Calculated properties

Compound	Space group	System	Functional	Net magnetic moment [μB per atom]	measured
Cs3GeCl6	P2_1/c	-	r2SCAN+rVV10	0.00	-
Lu5Si3O	I4/mcm	-	r2SCAN	0.11	-
CaMnO3	Pnma	-	r2SCAN	0.00	-
MnBaN3	Cmcm	-	r2SCAN	0.00	-
Ce2HfTaN5	Cmc21	-	r2SCAN	0.00	-
HoFe3Zn2	P6/mmm	-	LDA (VWN)	1.48	-
B1 scandium monosulphide	-	-	PBEsol	0.00	-
Cu2FeMg	I-4m2	-	r2SCAN	0.00	-
Pt4YCa3	I4/mmm	-	r2SCAN	0.00	-
NbTaBa2O6	Fm-3m	-	r2SCAN	0.00	-
BeSr2O3	Cmce	-	r2SCAN	0.00	-
La3SbTe2	Immm	-	r2SCAN+rVV10	0.00	-
MoCuS2	P2_1/m	-	r2SCAN+rVV10	0.00	-
Nb2SrSe4	P2_12_12_1	-	r2SCAN	0.00	-
FeMnMo	P4_122	-	r2SCAN	0.77	-
YGdSb2	R-3m	lattice fixed to that of GdYAs2	r2SCAN	1.75	-
W3KCl9	P-31m	-	r2SCAN+U	0.00	-
VTa2Se4	C2/m	-	r2SCAN	0.00	-
IrCo2	P-3m1	-	PBEsol	0.00	-
Ag5Ca3F12	P-62m	-	r2SCAN	0.05	-
C12H12CuN10O6	P-1	-	r2SCAN+rVV10	0.02	-
AgRu2Mg3	P4/mmm	-	PBEsol+SOC	0.25	-
Fe2AlB2	Cmmm	+3.6% uniaxial strain along [100]	PBEsol	0.47	unstrained Fe2AlB2 (orthorhombic Fe2AlB2 type, Cmmm): saturation moment per atom = 0.5 μB (powder, SQUID magnetometry)
ZrSiTe	P4/nmm	-	r2SCAN	0.00	-